First-principles data

Within r2SCAN with spin–orbit coupling, free holes in olivine-type Mg2SnS4 is found to have a S (300 K, doping 1e+18 cm⁻³) of 641 uV/K, a S (300 K, doping 1e+19 cm⁻³) of 444 uV/K, a S (300 K, doping 1e+20 cm⁻³) of 257 uV/K and a S (300 K, doping 1e+21 cm⁻³) of 93 uV/K.
strontium tantalum oxynitride (Cc, no. 9) was studied in DFT (r2SCAN), where its density-of-states mass of conduction electrons equals 1.3 mₑ, its CB effective density of states at room temperature equals 3.7e+19 cm⁻³, its energy distance from the lowest conduction band to the next equals 0.04 eV, its mh equals 1.0 mₑ, its density of states effective mass of holes equals 3.5 mₑ and its VB effective density of states at room temperature equals 1.6e+20 cm⁻³.
NaScSi2O6 pyroxene was studied in DFT (r2SCAN), where its energy above hull (E_hull) equals 0.0 meV atom⁻¹, its crystal binding energy relative to isolated atoms equals 6.31 eV atom⁻¹ and its volumetric mass density equals 3.21 g/cm3.
Within DFT (r2SCAN), intermetallic TiPd2Pt3 (Cmmm, no. 65) is found to have a calculated band gap with SOC of 0.00 eV.
Within DFT (r2SCAN), LaPS (Pnma, no. 62) (remark: without LO-TO splitting) is found to have a maximum zone-center phonon frequency (no LO-TO splitting) of 367 cm^-1.
Within r2SCAN+U, CoFe7Si4O16 (Pc, no. 7) is found to have a shear modulus of 49 GPa and a Young modulus of 132 GPa.
Within DFT (PBEsol), intermetallic Mn4Pd4Pt5 (I4/m, no. 87) is found to have a volumetric mass density of 14.37 g/cm3, a mean nearest-neighbour distance of 2.664 Å, a unit-cell parameter a of 9.813 Å, a unit-cell edge length c of 3.892 Å and a mean bond length between the Mn site and its 12 nearest neighbours of 2.730 Å.
Within DFT (r2SCAN), Ba3Ge6O12N2 (P-3) is found to have a 298 K rms displacement ⟨u_c²⟩^(1/2) of nitrogen atoms of 0.121 Å and a u_rms of N perpendicular to c at 298 K of 0.078 Å.
Within DFT (r2SCAN), the calcium tin fluoride Ca10Sn6F (I-42m, no. 121) is found to have a lightness in the CIE L*a*b* color space of 78, an a* coordinate in CIELAB color space of -5, a b* of 1 and a CIE 1976 a,b chroma of 5.
CuAsSe2 (Pna21) was studied in hybrid DFT (HSE06), where its calculated VBM–CBM gap equals 0.61 eV.
Within DFT (r2SCAN), the tungsten titanium carbide W3TiC4 (Cmm2, no. 35) is found to have an E_f of -0.19 eV atom⁻¹.
Within DFT (r2SCAN), intermetallic CaAu5In (I-4m2, no. 119) is found to have a Ca 3d partial density of states at the Fermi level per eV per Ca atom of 0.39, an Au 5d partial density of states at the Fermi level per eV per Au atom of 0.067, an In 5s partial density of states at the Fermi level per eV per In atom of 0.080 and an In 5p partial density of states at the Fermi level per eV per In atom of 0.39.
Within r2SCAN+rVV10 with HSE06 band edges, Bi(0001) bonded to BaO(001) is found to have an electron barrier height of 1.99 eV.
the potassium indium bromide K3InBr4 (I4/mmm, no. 139) was studied in HSE03, where its average electron effective mass equals 0.43 mₑ.
Rb2PbTeS (P2_1/m, no. 11) was studied in r2SCAN+rVV10, where its average electron effective mass equals 0.44 mₑ.
Within DFT (r2SCAN), intermetallic Mn2TiSn (Fm-3m, no. 225) is found to have a real part of the dielectric constant at a wavelength of 633 nm of -2.3 and an imaginary dielectric function ε2(633 nm) of 23.
Within DFT (r2SCAN), the copper aluminum sulfide Cu2AlS3 (Cc, no. 9) is found to have a maximum ρλ over the transport axes of 33.4 ×10⁻¹⁶ Ω m².
Within HSE06+BSE, lithium hexafluoroplumbate (P-31m, no. 162) is found to have a binding energy E_bind of the lowest momentum-direct exciton of 2.171 eV, a first bright exciton energy EX of 3.392 eV and a refractive index at λ = 589 nm from the Bethe–Salpeter equation of 1.684.
Within r2SCAN+rVV10 shifted to the HSE06 gap, Li2CaPuCl8 (P-1) is found to have a calculated energy difference ΔE (absorption onset minus band gap) of 0.49 eV, a direct-transition absorption onset at α = 10 × 10⁴ cm⁻¹ of 5.14 eV, a direct absorption coefficient at 589 nm of 0.00 per μm and an ideal solar conversion efficiency of a 0.5 micron thick PV cell without phonon-assisted absorption of 5.2 %.
the gold bismuth antimonide AuBiSb (P2_13, no. 198) was studied in r2SCAN+rVV10, where its shear modulus equals 25.4 GPa, its Young modulus equals 68.9 GPa, its Poisson ratio equals 0.36, its volumetric mass density equals 11.1 g/cm3, its hydrostatic bulk modulus equals 80.8 GPa and its universal anisotropy index (5G_V/GR + KV/KR − 6) equals 0.26.
Within r2SCAN+U, La12Ni6O25 (C222) is found to have a relative change in magnetic moment per unit volumetric strain, (dM/M)/(dV/V) of 0.27 and a hydrostatic bulk modulus of 146 GPa.
Ga2TeS2 (Cc, no. 9) was studied in DFT (r2SCAN), where its average electron effective mass equals 0.24 mₑ.
gamma-lithium beryllium silicate was studied in DFT (r2SCAN), where its shear modulus equals 69.8 GPa, its Young modulus equals 174 GPa, its Poisson ratio equals 0.25, its volumetric mass density equals 2.65 g/cm3, its hydrostatic bulk modulus equals 114 GPa and its universal anisotropy index (5G_V/GR + KV/KR − 6) equals 0.37. Measurements on Li2BeSiO4 (liberite, Pc) find a density of 2.688 g/cm³.
aluminum arsenate (F-43m, no. 216) was studied in PET-OMAD-S (machine-learned potential), where its mean atomic volume equals 20.6 Å^3/atom. Experimentally, AlAsO4 (P3121) has a volume of 13.61 Å³/atom (173 K, diffraction).